Computed values

Calculations on Pd<sub>13</sub>Ga<sub>2</sub> (P-1, triclinic) with DFT-r2SCAN yield an energy above hull of 24 meV/atom, a cohesive energy of 4.19 eV/atom, a states at Fermi level of 1.12 per eV per atom, an unenhanced Sommerfeld coefficient of 39.6 mJ/(mol K²) and a density of 11.4 g/cm³.
Calculations on FeCo3 (I4/mmm) with PBEsol+DMFT yield an electronic heat capacity coefficient γ of 56.56 mJ/(mol K²).
Calculations on NaCl-type NaH with PET-OMAD-S (machine-learned potential) (remark: doubtful) yield a mean linear thermal expansion coefficient at 300 K of 45.25 10⁻⁶/K, a mean Grüneisen parameter at 300 K of 1.428, a heat capacity at constant pressure at 300 K of 36.64 J/(mol K) and an entropy at 298.15 K of 39.32 J/(mol K). Measurements on it find a linear thermal expansion coefficient of 64 10⁻⁶/K (300 to 673 K), a heat capacity of 36.39 J/(mol K) (298 K) and a standard entropy of 40 J/(mol K) (298.15 K, evaluated compilation).
Calculations on Ti<sub>2</sub>CuIn (I4/mmm, tetragonal) with PBEsol+DMFT at 600 K with a fixed double counting yield a magnetic ions' share of the states at the poorer edge of the gap by DMFT, taken as 0 if there is no gap or a wide band sets it of 0.00 % and an electronic heat capacity coefficient by DMFT of 14.56 mJ/(mol K²).
Calculations on CaCu<sub>2</sub>Sn<sub>2</sub> (C2/m, monoclinic) with DFT-r2SCAN yield an energy above hull of 0.0 meV/atom, a cohesive energy of 3.62 eV/atom, a states at Fermi level of 0.34 per eV per atom, an unenhanced Sommerfeld coefficient of 4.00 mJ/(mol K²), a density of 6.37 g/cm³ and a formation energy with spin-orbit coupling of -0.340 eV/atom.
With a learned potential, harmonic, on a structure that the potential relaxed and DFT didn't, we obtain for SrPt2As2 (P21/c) (element: Sr) a ratio of the lowest phonon gap's upper edge to its lower (1 if there is no gap) by a learned potential of 1, a zero-point energy by a learned potential of 24.4 meV per atom, a vibrational entropy at 298 K by a learned potential of 198.5 J/(mol K), a mean frequency of Sr's vibrations by a learned potential of 121 cm⁻¹ and a root-mean-square displacement of Sr along one axis at 298 K by a learned potential of 0.089 Å.
Calculations on ZnS (P3m1, trigonal) with DFT-r2SCAN yield a volume at 300 K of 19.75 Å³/atom, a density at 300 K of 4.10 g/cm³, a static bulk modulus of 78 GPa, a bulk modulus at 0 K of 77 GPa, a bulk modulus at 300 K of 76 GPa and a heat capacity at constant pressure at 300 K of 45.4 J/(mol K). In the lab, ZnS (8-layer polytype, P63mc) shows a volume of 19.71 Å³/atom (diffraction). In the lab, ZnS (phase not stated) shows a density of 4.088 g/cm³ (single crystal, 300 K), a bulk modulus of 76.9 GPa and a heat capacity of 45.2 J/(mol K) (298 K).
With DFT-r2SCAN, we obtain for HfGe<sub>2</sub>O<sub>6</sub> (C2/c, monoclinic) an isochoric heat capacity (50 K) of 29.7 J/(mol K), an isochoric heat capacity (100 K) of 71.1 J/(mol K), an isochoric heat capacity (200 K) of 128.7 J/(mol K), an isochoric heat capacity (298 K) of 162.0 J/(mol K), an isochoric heat capacity (600 K) of 202.5 J/(mol K) and an isochoric heat capacity (1000 K) of 216.0 J/(mol K).